Simulation summary

Formula & Symmetry & System & Functional & Remark & Result & lab value \\
\hline
NbO(AsO4) & P4/n & - & r²SCAN & - & depth of the self-trapped electron's level 0.76 eV; electron self-trapping energy 0.21 eV; self-trapping energy of an electron on a metal or metalloid 0.21 eV & - \\
Hg$_{2}$Te$_{5}$Zn$_{3}$ & I-4m2, No. 119 & -1.5% biaxial strain in the (001) plane & r²SCAN & - & energy relative to the unstrained cell 2.625 meV/atom; mean in-plane stress, positive in tension -0.858 GPa & - \\
chalcopyrite cadmium silicon arsenide & - & at 300 K & r²SCAN & - & median free path (heat carriers) 250 nm; median speed (heat carriers) 2.3 km/s; median lifetime (heat carriers) 89 ps & - \\
Tl3CeBi2Se6 & C2/m & - & r²SCAN+rVV10 & - & formation energy -0.86 eV per atom & - \\
Pnma BaBr2(100) on P63/mmc BaNiO3(11-20) & - & - & r²SCAN+rVV10 with HSE06 band edges & - & valence offset (film less substrate) 1.37 eV; conduction offset (film less substrate) 3.37 eV & - \\
EuCl$_{2}$·2H$_{2}$O & C2/c, No. 15 & - & r²SCAN+rVV10 & - & mean Bader basin volume (Eu) 19.2 Å³; mean Bader basin volume (O) 15.8 Å³; mean Bader basin volume (H) 1.9 Å³; mean Bader basin volume (Cl) 28.7 Å³ & - \\
MoNi$_{2}$P$_{3}$Zn & P3, No. 143 & - & r²SCAN+rVV10 & - & magnetic moment 0.00 μB per atom & - \\
Sc5TiAu6 & Immm & - & r²SCAN+SOC & - & spin magnetisation 0.11 T & - \\
B$_{2}$BaCrO$_{6}$ & P-1, No. 2 & - & r²SCAN+U & - & elastic constant (C24) 9.4 GPa; elastic constant (C25) -13.6 GPa; elastic constant (C26) 6.5 GPa; elastic constant (C34) 2.3 GPa; elastic constant (C35) -0.7 GPa; elastic constant (C36) 0.9 GPa & - \\
Hf$_{2}$TiZr$_{4}$ & C2/m, No. 12 & - & r²SCAN & - & states at Fermi level with spin-orbit coupling 1.37 per eV per atom; cohesive energy with spin-orbit coupling 5.49 eV/atom & - \\
Cu$_{3}$GaZn$_{3}$ & Cmmm, No. 65 & - & r²SCAN & - & states at the Fermi level per eV per atom of its element (Cu 3d) 0.075; states at the Fermi level per eV per atom of its element (Zn 3d) 0.007; states at the Fermi level per eV per atom of its element (Ga 4s) 0.060; states at the Fermi level per eV per atom of its element (Ga 4p) 0.40 & - \\
Zr3Ni2Zn9 & Immm & - & r²SCAN & - & electrons per atom (filled shells, Zr 4d) 3.6; band centre from the Fermi level (filled shells, Zr 4d) -1.94 eV; electrons per atom (filled shells, Ni 3d) 9.0; band centre from the Fermi level (filled shells, Ni 3d) -1.94 eV; electrons per atom (filled shells, Zn 3d) 9.9; band centre from the Fermi level (filled shells, Zn 3d) -7.43 eV & - \\
Rb$_{2}$CuCr$_{4}$O$_{14}$·2H$_{2}$O & P-1, No. 2 & - & r²SCAN+U & - & field gradient Vzz (Rb) -2.16 ×10²¹ V/m²; field gradient's asymmetry (Rb) 0.93; quadrupole coupling size (Rb) 6.97 MHz; highest NQR line (Rb) 3.96 MHz; field gradient Vzz (Cu) -19.2 ×10²¹ V/m²; field gradient's asymmetry (Cu) 0.36 & - \\
B$_{2}$Cr$_{2}$Fe & Immm, No. 71 & - & r²SCAN & - & reflectance (450 nm) 55 %; reflectance (550 nm) 54 %; reflectance (633 nm) 56 %; reflectance (650 nm) 56 % & - \\
AlCo$_{8}$Nb$_{2}$Ti & Fmm2, No. 42 & - & SevenNet-0 (machine-learned potential) & - & bulk modulus 190 GPa & - \\
CuGe$_{3}$V$_{12}$ & Pmmm, No. 47 & - & r²SCAN & - & states at the Fermi level per eV per atom of its element (V 3d) 1.19; states at the Fermi level per eV per atom of its element (Cu 3d) 0.21; states at the Fermi level per eV per atom of its element (Ge 4s) 0.015; states at the Fermi level per eV per atom of its element (Ge 4p) 0.17 & - \\
CdCl$_{9}$Mn$_{2}$Tl$_{3}$ & P-3m1, No. 164 & - & r²SCAN+U+rVV10 & - & energy above hull 30 meV/atom; density 4.99 g/cm³; formation energy with spin-orbit coupling -1.354 eV/atom & - \\
ScSbO4 & Cmmm & electrons & HSE06+SOC & - & Seebeck coefficient at 300 K (doping 1e+18 per cm³) -367 μV/K; Seebeck coefficient at 300 K (doping 1e+19 per cm³) -180 μV/K; Seebeck coefficient at 300 K (doping 1e+20 per cm³) -54 μV/K & - \\
Fe$_{5}$MnPt$_{6}$ & Cmmm, No. 65 & - & r²SCAN & - & states at the Fermi level 0.50 per eV per atom & - \\
BiCu3Se4 & Cm & temperature: 300 & r²SCAN & without scattering by electrons; metallic, and in good metals electrons carry most of the heat; the lattice part leaves out scattering by electrons, so may be too high & lattice thermal conductivity in its best direction at 300 K by the Boltzmann equation in r2SCAN 1.47 W/(m K); mean lattice thermal conductivity with one isotope of each element at 300 K by the Boltzmann equation in r2SCAN 1.22 W/(m K); lattice thermal conductivity along a at 300 K by the Boltzmann equation in r2SCAN 1.45 W/(m K); lattice thermal conductivity along b at 300 K by the Boltzmann equation in r2SCAN 1.47 W/(m K); lattice thermal conductivity along c at 300 K by the Boltzmann equation in r2SCAN 0.76 W/(m K) & - \\
SrRhZn & P4/nmm & - & r²SCAN & - & absorption of a small sphere in water (400 to 700 nm) 21 μm²/μm³; absorption of a small sphere in water (700 to 1350 nm) 9.5 μm²/μm³ & - \\
In$_{2}$IrLa$_{5}$ & Pbam, No. 55 & - & r²SCAN & - & states at Fermi level with spin-orbit coupling 0.93 per eV per atom & - \\
OTi$_{3}$ & Cmmm, No. 65 & - & HSE & - & volume 13.2 Å³ per atom & OTi3 (P-31c): volume = 13.72 Å³/atom (diffraction) \\
AuPPd$_{5}$ & P4/mmm, No. 123 & - & r²SCAN & - & elastic constant (C11) 232 GPa; elastic constant (C12) 171 GPa; elastic constant (C13) 132 GPa; elastic constant (C33) 253 GPa; elastic constant (C44) 41.9 GPa; elastic constant (C66) 90.4 GPa & - \\
InSe$_{3}$Y & P2$_{1}$/m, No. 11 & - & GGA-PBEsol & doubtful & mean electronic relative permittivity 7.302; long-wavelength refractive index (mean over directions) 2.702 & - \\
Ag$_{4}$La$_{5}$Zn(105) slab & P4/mmm, No. 123 & Ag4La5Zn-terminated, with Ag4La5Zn beneath & r²SCAN & - & outer atoms move out from slab middle (La) -0.04 Å; outer atoms move out from slab middle (Ag) -0.20 Å; outer atoms move out from slab middle (Zn) -0.12 Å & - \\
B$_{4}$NbV$_{2}$ & Immm, No. 71 & - & r²SCAN & - & absorption of a small sphere in water (400 to 700 nm) 14 μm²/μm³; absorption of a small sphere in water (700 to 1350 nm) 5.0 μm²/μm³ & - \\
AgInTe$_{3}$Zn & Cm, No. 8 & - & derived from HSE06, and from the study of doping limits (r²SCAN, against HSE06's band edges) & - & span between the two doping limits 0.86 eV & - \\
Bi$_{4}$Ca$_{2}$HfY & P2/m, No. 10 & - & r²SCAN+rVV10 & - & states at the Fermi level 0.28 per eV per atom & - \\
MnCu7 & Fm-3m & (111) surface, ending in MnCu3 over 4 Cu and, on the other side, ending in 4 Cu over MnCu3 & r²SCAN & - & mean surface energy 1.49 J/m²; mean tensile surface stress averaged over directions 1.8 N/m & - \\
CsMnN$_{2}$ & Cmce, No. 64 & - & r²SCAN & - & formation energy -0.36 eV per atom & - \\
Ag$_{2}$AsBa$_{2}$P & P-6m2, No. 187 & - & r²SCAN+rVV10 & - & electron effective mass 0.55 electron masses & - \\